Formula  Symmetry  observed  Method  Volume per atom [A^3/atom]
Au4Ta  C2/m, #12  -  BEEF-vdW  18
InAl4P4N  R3m  -  GGA-PBEsol  19
Er2O5S2Ti2  I4/mmm, #139  -  r²SCAN  15
Ba5InBr5  C2/m  -  r2SCAN+rVV10  42
HfMo2Si6  C222  -  HSEsol  14
lithium peroxide  Immm, #71  Li2O2 (P63/mmc): volume 8.47 Å³/atom (diffraction)  r²SCAN  8
Ge2Ni4Sc2Si2Zr  Immm, #71  -  r²SCAN  15
K3HgPb4  Pmmn  -  r²SCAN  39